rocksalt sodium fluoride (space group Fm-3m, no. 225) / PET-OMAD-S (machine-learned potential) / volume 12.6 A^3/atom [experiment: volume 12.44 Å³/atom (303 K, diffraction)]
AlBN2 (space group Cm), -1% biaxial strain in the (001) plane / rev-vdW-DF2 / volume 8.9 A^3/atom
CH3NH3SnCl3 (space group Pm) / r²SCAN+rVV10 / volume 14.8 A^3/atom
TaMo2 (space group I4/mmm) / MACE-MPA-0 (machine-learned potential) / volume 16.4 A^3/atom
tetragonal EuLi2Se4Si (space group I-42m, no. 121) / r²SCAN / volume 23.2 A^3/atom
orthorhombic CsF3MoO2 (space group Imm2, no. 44) / r²SCAN+rVV10 / volume 17.2 A^3/atom [experiment: CsF3MoO2 (Imma): volume 17.89 Å³/atom (diffraction)]
rutile germanium oxide (space group P4_2/mnm, no. 136) / r²SCAN / volume 9.3 A^3/atom [experiment: volume 9.26 Å³/atom (diffraction)]
rhombohedral ErNaO2 (space group R-3m, no. 166) / r²SCAN / volume 13.3 A^3/atom [experiment: volume 13.72 Å³/atom (diffraction)]